Formula; Symmetry; Functional; Remark; Result; experiment
GaCoZr; P-62m; r2SCAN; -; "energy above the hull (EAH) 30 meV/atom; cohesive energy (E_coh) 4.92 eV per atom; density of states at the Fermi level 0.46 per eV per atom; γ_band 3.27 mJ/(mol K²); density 7.63 g/cc"; -
SnGa6Zn; P-1; r2SCAN; -; "energy above the hull (EAH) 115 meV/atom; cohesive energy (E_coh) 2.61 eV per atom; density of states at the Fermi level 0.33 per eV per atom; γ_band 6.16 mJ/(mol K²); density 6.50 g/cc; formation energy per atom including spin-orbit coupling 0.116 eV per atom"; -
MgNiZn4; Pmma; r2SCAN; -; "energy above the hull (EAH) 94 meV/atom; cohesive energy (E_coh) 2.16 eV per atom; density of states at the Fermi level 0.34 per eV per atom; γ_band 4.86 mJ/(mol K²); density 6.68 g/cc"; -
Ag3SiF8; C222; r2SCAN; -; "energy above the hull (EAH) 63 meV/atom; cohesive energy (E_coh) 3.81 eV per atom; density of states at the Fermi level 0.40 per eV per atom; γ_band 11.4 mJ/(mol K²); density 4.27 g/cc"; -
RhLa2Ge3; Pmm2; r2SCAN; -; "energy above the hull (EAH) 48 meV/atom; cohesive energy (E_coh) 5.08 eV per atom; density of states at the Fermi level 0.39 per eV per atom; γ_band 5.58 mJ/(mol K²); density 7.19 g/cc"; -
InPtCoSc; F-43m; r2SCAN; -; "energy above the hull (EAH) 66 meV/atom; cohesive energy (E_coh) 4.91 eV per atom; density of states at the Fermi level 0.27 per eV per atom; γ_band 2.52 mJ/(mol K²); density 10.36 g/cc; formation energy per atom including spin-orbit coupling -0.694 eV per atom"; -
YCu2ZnGa; Imm2; r2SCAN; -; "energy above the hull (EAH) 84 meV/atom; cohesive energy (E_coh) 3.58 eV per atom; density of states at the Fermi level 0.54 per eV per atom; γ_band 6.35 mJ/(mol K²); density 6.94 g/cc"; -
GaZr6Te2; P-62m; r2SCAN; -; "energy above the hull (EAH) 0.0 meV/atom; cohesive energy (E_coh) 5.30 eV per atom; density of states at the Fermi level 0.79 per eV per atom; γ_band 16.74 mJ/(mol K²); density 7.35 g/cc; formation energy per atom including spin-orbit coupling -0.687 eV per atom"; -
IrBiS2; R-3m; r2SCAN; -; "energy above the hull (EAH) 39 meV/atom; cohesive energy (E_coh) 4.22 eV per atom; density of states at the Fermi level 0.16 per eV per atom; γ_band 1.52 mJ/(mol K²); density 8.71 g/cc; formation energy per atom including spin-orbit coupling -0.388 eV per atom"; -
AlNb4Te4; Pbam; r2SCAN+rVV10; -; "energy above the hull (EAH) 0.0 meV/atom; cohesive energy (E_coh) 5.08 eV per atom; density of states at the Fermi level 0.70 per eV per atom; γ_band 14.76 mJ/(mol K²); density 6.36 g/cc; formation energy per atom including spin-orbit coupling -0.541 eV per atom"; -
CuFe2Zr6; Immm; r2SCAN; -; "energy above the hull (EAH) 140 meV/atom; cohesive energy (E_coh) 5.23 eV per atom; density of states at the Fermi level 0.78 per eV per atom; γ_band 16.56 mJ/(mol K²); density 6.92 g/cc"; -
ZnPd3Ca2Ge4; P-4m2; r2SCAN; -; "energy above the hull (EAH) 43 meV/atom; cohesive energy (E_coh) 3.96 eV per atom; density of states at the Fermi level 0.41 per eV per atom; γ_band 9.7 mJ/(mol K²); density 6.67 g/cc"; -
NbBSe; R-3m; r2SCAN+rVV10; -; "energy above the hull (EAH) 0.0 meV/atom; cohesive energy (E_coh) 6.19 eV per atom; density of states at the Fermi level 0.20 per eV per atom; γ_band 1.41 mJ/(mol K²); density 6.68 g/cc"; -
GaMg6Si; Amm2; r2SCAN; -; "energy above the hull (EAH) 98 meV/atom; cohesive energy (E_coh) 2.26 eV per atom; density of states at the Fermi level 0.38 per eV per atom; γ_band 7.04 mJ/(mol K²); density 2.50 g/cc"; -
Co2ErSi2; I4/mmm; r2SCAN; -; "energy above the hull (EAH) 0.0 meV/atom; density of states at the Fermi level 0.41 per eV per atom; γ_band 4.80 mJ/(mol K²); density 8.01 g/cc"; -
Zn2Au4Sc3; Amm2; r2SCAN; -; "energy above the hull (EAH) 30 meV/atom; cohesive energy (E_coh) 3.90 eV per atom; density of states at the Fermi level 0.69 per eV per atom; γ_band 14.58 mJ/(mol K²); density 10.58 g/cc; formation energy per atom including spin-orbit coupling -0.743 eV per atom"; -
GeSi2P4; P-42m; r2SCAN; -; "energy above the hull (EAH) 51 meV/atom; cohesive energy (E_coh) 3.91 eV per atom; density of states at the Fermi level 0.009 per eV per atom; γ_band 0.14 mJ/(mol K²); density 3.11 g/cc"; -
AlZn2Au2; Pmmn; r2SCAN; -; "energy above the hull (EAH) 51 meV/atom; cohesive energy (E_coh) 2.94 eV per atom; density of states at the Fermi level 0.30 per eV per atom; γ_band 3.50 mJ/(mol K²); density 10.61 g/cc; formation energy per atom including spin-orbit coupling -0.284 eV per atom"; -
MnV2Te4; C2/m; r2SCAN; -; "energy above the hull (EAH) 11 meV/atom; cohesive energy (E_coh) 3.67 eV per atom; density of states at the Fermi level 0.27 per eV per atom; γ_band 4.41 mJ/(mol K²); density 6.27 g/cc; formation energy per atom including spin-orbit coupling -0.569 eV per atom"; -
Co2Y3La; C2/m; r2SCAN; -; "energy above the hull (EAH) 62 meV/atom; cohesive energy (E_coh) 4.31 eV per atom; density of states at the Fermi level 0.74 per eV per atom; γ_band 10.38 mJ/(mol K²); density 5.47 g/cc"; -
Ba4Pd3Si; Pmm2; r2SCAN; -; "energy above the hull (EAH) 71 meV/atom; cohesive energy (E_coh) 3.69 eV per atom; density of states at the Fermi level 0.50 per eV per atom; γ_band 9.52 mJ/(mol K²); density 5.87 g/cc"; -
Ni8InSn2; Immm; r2SCAN; -; "energy above the hull (EAH) 90 meV/atom; cohesive energy (E_coh) 4.24 eV per atom; density of states at the Fermi level 0.72 per eV per atom; γ_band 18.7 mJ/(mol K²); density 9.25 g/cc; formation energy per atom including spin-orbit coupling -0.048 eV per atom"; -
Au8Ag3Cu2; P2/m; r2SCAN; -; "energy above the hull (EAH) 37 meV/atom; cohesive energy (E_coh) 3.39 eV per atom; density of states at the Fermi level 0.25 per eV per atom; γ_band 7.7 mJ/(mol K²); density 15.25 g/cc; formation energy per atom including spin-orbit coupling -0.026 eV per atom"; -
Ga4PdRu2La; R-3m; r2SCAN; -; "energy above the hull (EAH) 102 meV/atom; cohesive energy (E_coh) 4.50 eV per atom; density of states at the Fermi level 0.53 per eV per atom; γ_band 10.08 mJ/(mol K²); density 8.61 g/cc"; -
CrBa2S3; Pnma; r2SCAN+rVV10; -; "energy above the hull (EAH) 60 meV/atom; cohesive energy (E_coh) 4.78 eV per atom; density of states at the Fermi level 0.41 per eV per atom; γ_band 5.82 mJ/(mol K²); density 4.38 g/cc"; -
Ga4InIr3La2; P-4m2; r2SCAN; -; "energy above the hull (EAH) 91 meV/atom; cohesive energy (E_coh) 5.00 eV per atom; density of states at the Fermi level 0.71 per eV per atom; γ_band 16.8 mJ/(mol K²); density 10.46 g/cc; formation energy per atom including spin-orbit coupling -0.699 eV per atom"; -
Zn2Pd2Zr; C2/m; r2SCAN; -; "energy above the hull (EAH) 55 meV/atom; cohesive energy (E_coh) 3.92 eV per atom; density of states at the Fermi level 0.42 per eV per atom; γ_band 5.00 mJ/(mol K²); density 9.21 g/cc"; -
erbium monobismuthide (ErBi); Fm-3m; r2SCAN+rVV10; 4f levels left out; "energy above the hull (EAH) 0.0 meV/atom; density of states at the Fermi level 0.12 per eV per atom; γ_band 0.54 mJ/(mol K²); density 10.4 g/cc; formation energy per atom including spin-orbit coupling -1.050 eV per atom"; formation enthalpy -180 kJ/mol (at 300 K, by direct isoperibolic calorimetry)
EuRh2Ge2; I4/mmm; r2SCAN; -; "energy above the hull (EAH) 0.0 meV/atom; cohesive energy (E_coh) 5.06 eV per atom; density of states at the Fermi level 0.49 per eV per atom; γ_band 5.75 mJ/(mol K²); density 9.11 g/cc"; -
AgNi2Ca8; P-1; r2SCAN; -; "energy above the hull (EAH) 51 meV/atom; cohesive energy (E_coh) 2.68 eV per atom; density of states at the Fermi level 0.76 per eV per atom; γ_band 19.7 mJ/(mol K²); density 2.61 g/cc"; -
Zn2Cu2Y; P4/nmm; r2SCAN; -; "energy above the hull (EAH) 67 meV/atom; cohesive energy (E_coh) 3.23 eV per atom; density of states at the Fermi level 0.47 per eV per atom; γ_band 5.55 mJ/(mol K²); density 6.93 g/cc"; -
Sn5BiSe7; Cmcm; r2SCAN+rVV10; -; "energy above the hull (EAH) 48 meV/atom; cohesive energy (E_coh) 3.40 eV per atom; density of states at the Fermi level 0.37 per eV per atom; γ_band 11.2 mJ/(mol K²); density 6.43 g/cc; formation energy per atom including spin-orbit coupling -0.397 eV per atom"; -